First-principles data

| Crystal | Space group | Case | Method | Remark | Result | experimental value |
|---|---|---|---|---|---|---|
| Cu3VSSe3 | R3m, #160 | - | PBEsol | - | formation enthalpy -0.5 eV per atom | - |
| ordered Sr0.75Ca1.25CoFeO6 | P1, #1 | - | HSE06 | - | size of the largest magnetic moment inside any iron atomic sphere 3.44 Bohr magnetons; size of the largest magnetic moment inside any cobalt atomic sphere 2.80 Bohr magnetons; size of the largest magnetic moment inside any oxygen atomic sphere 0.22 Bohr magnetons | - |
| Na2MgIn | F-43m | - | r²SCAN | - | In 5s contribution to N(E_F) in states per eV per In atom 0.030; In 5p contribution to N(E_F) in states per eV per In atom 1.29 | - |
| Mg2IrZn2 | C2/c | - | r²SCAN | - | width of the energy range where the principal components of Re ε differ in sign 0.00 eV; absorptive part ε_2 of the interband dielectric function averaged from 800 to 2500 nm 37 | - |
| Sc2CS | P63/mmc, #194 | - | r²SCAN | - | EFG tensor eigenvalue V_zz for Sc 0.19 ×10²¹ V/m²; asymmetry parameter of the electric field gradient at Sc 0.00; magnitude of e²qQ/h at the Sc site 1.01 MHz; highest NQR transition frequency for Sc 0.216 MHz; EFG tensor eigenvalue V_zz for C 0.31 ×10²¹ V/m²; asymmetry parameter of the electric field gradient at C 0.00 | - |
| NaIrIn3 | Cmmm, #65 | - | r²SCAN | - | mean Na Bader volume 9.6 Å³; mean Ir Bader volume 25.9 Å³; mean In Bader volume 25.6 Å³ | - |
| Fm-3m platinum (111)/Pnnm bismuth oxysulfide (110) stack, fit 2 | - | - | r2SCAN+rVV10 with HSE06 band edges | this method failed a lab check: a barrier's change between two metals on one substrate | E_c − E_F at the interface 0.237 eV; E_F − E_v at the interface 1.10 eV | - |
| PtZn7 | Fm-3m | - | r²SCAN | - | bulk modulus 122 GPa | - |
| BaRh2Ga5 | Immm, #71 | - | r²SCAN | - | width of the energy range where the principal components of Re ε differ in sign 0.00 eV; absorptive part ε_2 of the interband dielectric function averaged from 800 to 2500 nm 34 | - |
| La2Pd2Pt4P | I4/mmm | - | r²SCAN | - | EFG tensor eigenvalue V_zz for La -3.99 ×10²¹ V/m²; asymmetry parameter of the electric field gradient at La 0.00; magnitude of e²qQ/h at the La site 19.9 MHz; highest NQR transition frequency for La 4.26 MHz; EFG tensor eigenvalue V_zz for P -1.06 ×10²¹ V/m²; asymmetry parameter of the electric field gradient at P 0.00 | - |
| CaCdZn2S4 | Amm2, #38 | - | r2SCAN+D4 | - | calculated smallest valence-to-conduction band gap at the same k-point 2.183 eV | - |
| Mn2(SO4)3 | R-3 | - | r2SCAN+U | - | maximum spin moment within an atomic sphere 4.24 Bohr magnetons | - |
| TaRuSi | Pnma, #62 | - | r²SCAN | - | Ta 5d contribution to N(E_F) in states per eV per Ta atom 0.87; Ru 4d contribution to N(E_F) in states per eV per Ru atom 0.77; Si 3p contribution to N(E_F) in states per eV per Si atom 0.13 | - |
| CsHgBr3 | P3121, #152 | - | HSE06 | - | calculated E_g^dir 2.39 eV; calculated band gap including spin-orbit coupling 2.05 eV; calculated E_g^dir (with SOC) 2.31 eV | CsHgBr3 (trigonal noncentrosymmetric, P32): band gap = 3.0 eV (powder, UV-vis diffuse reflectance) |
| interface of gallium antimonide with In0.5625Al0.4375P on a (001) InAs0.0625P0.9375 substrate | - | - | HSE06+SOC | - | VBO (first layer relative to the second layer) 1.35 eV; calculated band gap of the first layer 0.658 eV | - |
| CsCdAuS2 | Cmme, #67 | - | r2SCAN+rVV10 | - | formation enthalpy -0.9 eV per atom | - |
| C20H14ClNO3 | P-1 | - | r2SCAN+rVV10 | - | N 2p orbital occupancy per atom 3.7; mean energy of the filled nitrogen 2p states measured from the valence band edge -6.31 eV; Cl 3p orbital occupancy per atom 5.1; mean energy of the filled chlorine 3p states measured from the valence band edge -3.62 eV | - |
| ordered SrSe0.25S0.75 | C2/m, #12 | - | r2SCAN+rVV10 | - | E_hull 5 meV atom⁻¹; E_coh 4.92 eV per atom; density 3.90 g/cm³ | - |
| CoGaWO6 | P42nm, #102 | - | r2SCAN+U | - | E_hull 58 meV atom⁻¹; density 7.56 g/cm³ | - |
| HfSn2PtS8 | P3m1, #156 | - | rev-vdW-DF2 | - | formation enthalpy -0.8 eV per atom | - |
| delafossite PtCoO2 | - | +3% equibiaxial strain in (10-10) | HSE06 | - | average volume per atom 11 A^3/atom | - |
| C15H12ClN5O | P21, #4 | - | r2SCAN+rVV10 shifted to the HSE06 gap | - | direct absorption onset at α = 1 μm⁻¹ 3.89 eV; calculated onset–gap separation (E_onset − E_gap) 0.09 eV; direct absorption onset at α = 10 μm⁻¹ 3.99 eV; direct contribution to the absorption coefficient at 589 nm 0.00 per μm; ideal solar cell efficiency for a 0.5 μm thick absorber with direct absorption only 0.1 % | - |
| Mg2PdSn2 | C2/m, #12 | - | r²SCAN | - | N(E_F) 0.27 per eV per atom | - |
| GeSi7O16 | P3121 | - | r²SCAN | signs depend on the cell's orientation | linear electrooptic coefficient r11 (electronic only) -0.32 pm/V; linear electrooptic coefficient r41 (electronic only) 0.00 pm/V | - |